DFT results

Compound, Space group, System, Method, Remark, Result, experiment
Zn₂SiO₄-III, -, "V_O center, direct coordinates 0.39 0.25 0.86, Wyckoff symbol 4c", r2SCAN with HSE06 band edges, further charges may be stable, transition level above valence band (+2/0) 2.18 eV; transition level below conduction band (+2/0) 2.53 eV, -
Li₂O₂, #58, element: Li, harmonic phonons in HSE06 (as a correction to r2SCAN's), -, "lowest optical phonon at Γ (negative if imaginary) by HSE06 114 cm⁻¹; highest phonon at Γ without the LO shift by HSE06 945 cm⁻¹; lowest phonon among the waves that double the cell (negative if imaginary) by HSE06 79 cm⁻¹; most imaginary phonon (negative, or 0 if there is none) by HSE06 0 cm⁻¹; top of the phonon spectrum by HSE06 947 cm⁻¹; mean phonon frequency by HSE06 408 cm⁻¹", "Li2O2 (P63/mmc): highest zone-centre phonon 790 cm⁻¹ (powder, Raman)"
Y₃Ni₂Si₄, #12, -, r²SCAN, -, energy of formation -0.8 eV per atom, -
Li2PbTiO4, Pmn21, -, r²SCAN, -, field gradient Vzz (Ti) 2.91 ×10²¹ V/m²; field gradient's asymmetry (Ti) 0.08; quadrupole coupling size (Ti) 17.4 MHz; highest NQR line (Ti) 3.73 MHz, -
YScRhPt, #99, -, r²SCAN, -, unscreened plasma energy of free electrons 5.75 eV; least unscreened plasma energy over polarisations 5.42 eV; lowest plasmon 11.56 eV; plasmonic quality −ε1/ε2 at 633 nm 0.62; sunlight absorbed by an opaque piece 38 %; daylight through a 10 nm film 44 %, -
Ca₃BiO₃Cl₃, #62, -, r²SCAN, -, "rms displacement at 298 K (O, a) 0.105 Å; rms displacement at 298 K (O, b) 0.103 Å; rms displacement at 298 K (O, c) 0.118 Å; rms displacement at 298 K (Cl, a) 0.136 Å; rms displacement at 298 K (Cl, b) 0.157 Å; rms displacement at 298 K (Cl, c) 0.141 Å", -
AgCu₃Co₄O₁₂, #204, -, r2SCAN+U, -, "electrons per atom (filled shells, Ag 4d) 9.6; band centre from the Fermi level (filled shells, Ag 4d) -2.19 eV; electrons per atom (filled shells, Cu 3d) 9.1; band centre from the Fermi level (filled shells, Cu 3d) -4.37 eV; electrons per atom (filled shells, Co 3d) 7.1; band centre from the Fermi level (filled shells, Co 3d) -3.08 eV", -
SrCaCuGe2Si, Fmmm, -, r²SCAN, -, permittivity at 633 nm (ε1) 15; permittivity at 633 nm (ε2) 17, -
La₂Ni₄GaSb₃, #115, -, r²SCAN, -, states at Fermi level with spin-orbit coupling 0.47 per eV per atom, -
NH₄W(N₂H₅)S₄, #62, -, r2SCAN+rVV10, -, nearest neighbours (N–H) 1.02 Å; nearest neighbours (W–S) 2.18 Å, -
Ga₂B₂N₃Sb, #160, -, r2SCAN+rVV10, -, density of states within about 0.4 eV of the Fermi level 0.095 states/eV per atom, -
La₂SeSF₂, #99, -, HSE06, -, electronic permittivity 5.25; refractive index 2.29; birefringence 0.251; reflectance below the gap 0.154; electronic polarisability 16.7 Å³ per formula unit, -